{"formula": "RbHgSb", "sg": "P63/mmc", "xc": "r2SCAN+rVV10", "V/N [Å³/atom]": 36.1}
{"formula": "monoclinic ScCuSeS", "sg": "C2/m, #12", "xc": "r2SCAN shifted to the HSE06 gap", "n(589 nm) at 9° from c": 3.47, "index of refraction along b at a wavelength of 589 nm": 3.58, "refractive index at 589 nm for light polarized almost perpendicular to the bc plane": 3.72}
{"formula": "Cu2GeSe3", "sg": "Cc", "case": "Se vacancy, site 4a at 0.39 0.42 0.13, in the growth that favours it most", "xc": "r2SCAN with HSE06 band edges", "remark": "further charges may be stable", "energy of defect formation with the Fermi level at the gap centre [eV]": 1.31}
{"formula": "La2AgP2O", "sg": "C2/m", "xc": "r2SCAN + spin-orbit coupling", "remark": "The undoped crystal's own electrons and holes change the coefficient by 10 μV/K or more up to 10¹⁹ per cm³ at 600 K and up to 10²⁰ at 900 K, and the second set's often at heavier doping and lower temperature too. Those values hang on the gap, and on giving electrons and holes the same relaxation time. r2SCAN usually makes a gap too narrow. HSE06 gives these bands a gap of 0.57 eV", "300 K thermoelectric power (TEP) without doping [μV K⁻¹]": -72, "600 K thermoelectric power (TEP) without doping [μV K⁻¹]": 0, "900 K thermoelectric power (TEP) without doping [μV K⁻¹]": 22}
{"formula": "bismuthinite (Bi2S3)", "xc": "PET-MAD (a learned potential that was trained on r2SCAN), at its own relaxed structure and not DFT's", "E_f [eV atom⁻¹]": -0.43, "experiment": "formation enthalpy -143.1 kJ/mol, or -0.2966 eV/atom (298 K, tabulated standard enthalpy of formation)"}
{"formula": "monoclinic TiSc3N3", "sg": "Cm, #8", "case": "spin-orbit: if heavy", "xc": "r2SCAN with the coupling to phonons", "Sommerfeld coefficient γ (r2SCAN, SOC-corrected where applicable) [mJ/(mol K²)]": 9.80}
{"formula": "Ruddlesden-Popper Sr2SnO4", "sg": "I4/mmm", "case": "interstitial Sr, in the growth that favours it most", "xc": "r2SCAN with HSE06 band edges", "remark": "further charges may be stable", "energy of formation for net charge +2 with the electron chemical potential at the VBM [eV]": -2.12, "energy of formation for net charge +1 with the electron chemical potential at the VBM [eV]": 2.35, "energy of formation for net charge 0 with the electron chemical potential at the VBM [eV]": 6.84}
{"formula": "triclinic Al2Au8Cu", "sg": "P-1, #2", "xc": "DFT (r2SCAN)", "N(EF) [per eV per atom]": 0.26}
{"formula": "triclinic Ti2F13", "sg": "P-1, #2", "xc": "r2SCAN+rVV10", "⟨q_Bader⟩(Ti) [e]": 2.49, "⟨q_Bader⟩(F) [e]": -0.38}
{"formula": "orthorhombic AlNaFr2P2", "sg": "Ibam, #72", "xc": "r2SCAN+rVV10 shifted to the HSE06 gap", "refractive index extrapolated to infinite wavelength": 2.56, "high-frequency dielectric constant": 6.57, "index of refraction at 589 nm": 2.96, "optical birefringence (λ → ∞)": 0.077, "Δn(589 nm)": 0.167, "direct optical absorption onset E_onset at 1 μm⁻¹ [eV]": 2.22}
{"formula": "triclinic Cs2In2Te6O16", "sg": "P-1, #2", "xc": "r2SCAN + spin-orbit coupling", "VB spin splitting [meV]": 0.00, "valence-band linear Rashba/Dresselhaus spin-splitting coefficient [eV Å]": 0.00, "SOC-induced conduction-band spin splitting [meV]": 0.00, "spin-splitting coefficient αCB [eV Å]": 0.00}
{"formula": "orthorhombic NbBa2O3N", "sg": "Immm, #71", "xc": "DFT (r2SCAN)", "me* (DOS) [m_0]": 1.1, "effective density of states at the conduction band edge at 300 K [per cm³]": 2.8e+19, "energy separation between the two lowest conduction bands [eV]": 1.02, "effective hole mass [m_0]": 0.39, "density of states effective mass of holes [m_0]": 1.2, "effective density of states in the valence band at 300 K [per cm³]": 3.5e+19}
{"formula": "tetragonal Ga2ZnGeN4", "sg": "I-42m, #121", "case": "O_{N} defect", "xc": "r2SCAN with HSE06 band edges", "(+1/0) defect level above the top of the valence band [eV]": 2.96, "(+1/0) defect level below the bottom of the conduction band [eV]": 0.03}
{"formula": "KPaPuS4", "sg": "Imma", "xc": "hybrid DFT (HSE06)", "calculated direct band gap [eV]": 1.77}
{"formula": "rhombohedral NbTiC2", "sg": "R-3m, #166", "xc": "DFT (PBEsol)", "V/N [Å³/atom]": 10.5}
{"formula": "Hg5S2Te3", "sg": "I-4m2", "xc": "PET-OMat-S (machine-learned potential)", "G_VRH [GPa]": 12.30, "Young's modulus (Voigt–Reuss–Hill average) [GPa]": 33.32, "single-crystal elastic constant C11 [GPa]": 61.79, "single-crystal elastic constant C12 [GPa]": 19.58, "single-crystal elastic constant C13 [GPa]": 33.41, "single-crystal elastic constant C33 [GPa]": 46.38}
{"formula": "weberite-type FeZnAg2F7", "xc": "r2SCAN+U", "electron occupation of the 4d subshell per silver atom": 10, "centroid of the occupied Ag 4d PDOS (E_VBM = 0) [eV]": -0.97, "electron occupation of the 3d subshell per zinc atom": 9.9, "centroid of the occupied Zn 3d PDOS (E_VBM = 0) [eV]": -4.44, "electron occupation of the 3d subshell per iron atom": 5.5, "centroid of the occupied Fe 3d PDOS (E_VBM = 0) [eV]": -7.29}
{"formula": "alpha-ZrF4", "xc": "DFT (r2SCAN)", "vibrational Helmholtz energy A_vib at 50 K [meV/atom]": 57, "vibrational Helmholtz energy A_vib at 100 K [meV/atom]": 55, "vibrational Helmholtz energy A_vib at 200 K [meV/atom]": 46, "vibrational Helmholtz energy A_vib at 298 K [meV/atom]": 29, "vibrational Helmholtz energy A_vib at 600 K [meV/atom]": -63, "vibrational Helmholtz energy A_vib at 1000 K [meV/atom]": -242}
{"formula": "monoclinic SnRhTe", "sg": "P21/c, #14", "xc": "r2SCAN + spin-orbit coupling", "VB spin splitting [meV]": 0.00, "valence-band linear Rashba/Dresselhaus spin-splitting coefficient [eV Å]": 0.00, "SOC-induced conduction-band spin splitting [meV]": 0.00, "spin-splitting coefficient αCB [eV Å]": 0.00}
{"formula": "TiTa2Ir", "sg": "Ama2", "xc": "DFT (r2SCAN)", "unscreened Drude plasma energy [eV]": 3.96, "unscreened plasma energy (minimum over polarisation directions) [eV]": 3.73, "position of the lowest plasmon resonance [eV]": 23.00, "LSPR quality factor −ε′/ε″ (λ = 633 nm)": 0.00, "percentage of solar radiation absorbed by an opaque slab [%]": 37, "visible transmittance T_vis at a film thickness of 10 nm [%]": 11}
{"formula": "BaY2O4", "sg": "Pnma", "xc": "hybrid DFT (HSE06)", "Nv*K* (electrons, HSE06)": 1.2, "HSE06 electron effective mass along the lightest direction [m_0]": 0.38, "me* (HSE06, heaviest direction) [m_0]": 1.11, "smallest HSE06 direct gap between the first and second conduction bands near the band edge [eV]": 0.44, "assured Nv*K* for electrons (HSE06)": 1.2, "assured DOS mass md* for electrons from HSE06 [m_0]": 0.70}
{"formula": "orthorhombic NaInTe2O6", "sg": "Pbca, #61", "xc": "DFT-LDA", "V/N [Å³/atom]": 14.1, "experiment": "volume 14.96 Å³/atom (298 K, diffraction)"}
{"formula": "BaCu2GeTe4", "sg": "Cc", "case": "no spin", "xc": "r2SCAN+rVV10", "V/N [Å³/atom]": 30.1}
{"formula": "cubic InCuPtTi", "sg": "F-43m, #216", "xc": "DFT (r2SCAN)", "wavelength of the reflectance dip [nm]": 460, "reflectance at the dip [%]": 39}